DFT results

We ran MACE-MPA-0+D3(BJ) (machine-learned potential) on Mg5Se2Te3 in R3m, rhombohedral and found that its volume is 30 Å³ per atom.
When ZnGeP2 in Pmn21, orthorhombic is calculated with DFT (r2SCAN), the volume is 20 Å³ per atom. When ZnGeP2 (I-42d) is measured, the volume is 20.05 Å³/atom (diffraction).
We ran DFT (PBEsol) on Hf3ZrO8 in C2/m and found that its volume is 13 Å³ per atom.
When intermetallic Nb2Fe in P-3m1, trigonal (at a pressure of 2.5 GPa) is calculated with DFT (PBEsol), the volume is 15 Å³ per atom.
We ran r2SCAN+rVV10 on yttrium scandium telluride (YScTe3) in P63/mmc, hexagonal and found that its volume is 35 Å³ per atom.
When nickel titanium molybdenum oxide (NiTiMoO6) in P-421m, tetragonal is calculated with r2SCAN+U, the volume is 11 Å³ per atom.
When Sn2P2Te5 in P-3m1, trigonal is calculated with sX-LDA, the volume is 27 Å³ per atom.
When magnesium zinc oxide (Mg3ZnO4) in Pmmm, orthorhombic ((100) biaxial strain, ε = +1%) is calculated with PET-OMat-S+D3(BJ) (machine-learned potential), the volume is 10 Å³ per atom.
When intermetallic HfMnAu4 in C2/m, monoclinic is calculated with DFT (r2SCAN), the volume is 18 Å³ per atom.
When intermetallic Sc4PtGa3 in P4/mmm, tetragonal is calculated with DFT (r2SCAN), the volume is 18 Å³ per atom.
We ran DFT (PBEsol) on magnesium cadmium oxide (MgCd3O4) in P-43m, cubic (under uniaxial strain of -0.75% in the [110] direction) and found that its volume is 15 Å³ per atom.
When Sc4CS2 in Cmmm is calculated with DFT (r2SCAN), the volume is 18 Å³ per atom.
When a chemically disordered alloy of InxGa1−xP (x = 0.108) in F-43m, cubic is calculated with r2SCAN+rVV10, the volume is 21 Å³ per atom.
When CuAsTe in P-3m1 is calculated with optPBE-vdW, the volume is 26 Å³ per atom.
We ran DFT (r2SCAN) on KSrF4 in I41/amd and found that its volume is 17 Å³ per atom.
When Ir3Rh3Pt2Al8 in Fmm2 (Fmm2 order with 57% unlike pairs) is calculated with DFT (r2SCAN), the volume is 14 Å³ per atom.
When C9H8ClNO3 in P-1 is calculated with r2SCAN+rVV10, the volume is 10 Å³ per atom. In the lab, it shows a volume of 10.76 Å³/atom (120 K, diffraction).
We ran rVV10+U on intermetallic BaNiZnAl2 in I4mm, tetragonal and found that its volume is 22 Å³ per atom.
We ran BEEF-vdW on Ti2Hf3S5Se5 in Cm, monoclinic ((010) biaxial strain, ε = -2%) and found that its volume is 24 Å³ per atom.
We ran DFT-LDA on Ti2TaBi in P4/mmm and found that its volume is 18 Å³ per atom.
We ran hybrid DFT (HSE06) on intermetallic Hf5MnCo4 in P4/mmm, tetragonal and found that its volume is 16 Å³ per atom.
We ran r2SCAN+rVV10 on Sn2Ge2Se3Te in Pm, monoclinic and found that its volume is 27 Å³ per atom.
When BiAsTe3 in P21/m, monoclinic is calculated with BLYP+D3, the volume is 35 Å³ per atom.
We ran DFT (r2SCAN) on ZrTaSi in I4/mmm and found that its volume is 18 Å³ per atom.